Calculated properties

Formula, Space group, System, Theory, Volume per atom [Å³ per atom], lab value
BiGeSe4, P2/c, -, r2SCAN+rVV10, 28.5, -
LiScAg2, "Fm-3m, #225", -, r2SCAN, 18.0, -
Li2PbCl4, "C2/m, #12", -, r2SCAN, 26.0, -
YZnGa2Al, "I-4m2, #119", -, r2SCAN, 18.4, -
Ga3In3P2Sb4, "Cm, #8", under biaxial strain of -3% in the (001) plane, r2SCAN, 27.5, -
KHg2F6, "R32, #155", -, r2SCAN, 18.3, -
pentaniobium trisilicide (Nb5Si3), "P6_3/mcm, #193", -, r2SCAN+rVV10, 16.1, Nb5Si3 (I4/mcm): volume = 16.03 Å³/atom (diffraction)
In2Al2PAs3, Cm, -, PET-OMat-S+D3(BJ) (machine-learned potential), 24.8, -
C12H16K2N12O16Zn, "C2/m, #12", -, r2SCAN+rVV10, 9.4, -
SnTe0.5As0.5, Fm-3m, random alloy, r2SCAN+rVV10, 27.5, -
ScAl6GaAs8, "P3m1, #156", -, PBEsol, 23.5, -
lithium indium molybdate (LiInMo2O8), "C2/c, #15", -, r2SCAN, 11.4, volume = 11.33 Å³/atom (diffraction)
Hf4InC2S, "P-6m2, #187", -, r2SCAN, 16.2, -
SrMg2Sn2, "P4/nmm, #129", -, r2SCAN, 28.1, -
MgMn3Fe3P4, "P-6m2, #187", -, r2SCAN, 12.2, -
BaPdIn6, "P4/mmm, #123", -, r2SCAN, 26.6, -
La3Ga3Al2SnO14, "P321, #150", -, r2SCAN, 13.1, -
Sr2CdAl7, "P-4m2, #115", -, OFR2, 22.2, -
Cd2HgZnSe4, "Pm, #6", -, PBEsol, 26.9, -
Pd7Sb, "Fm-3m, #225", -, r2SCAN, 15.5, -
Th3P4-type hafnium(IV) nitride, -, -, r2SCAN, 10.7, volume = 10.75 Å³/atom (diffraction)
Li5Fe4Si6O20, P1, -, r2SCAN+U, 11.9, -
Li2Pt, "P6/mmm, #191", -, r2SCAN, 13.3, volume = 13.46 Å³/atom (diffraction)
Hf2CrMn3, "R-3m, #166", -, PBEsol, 13.8, -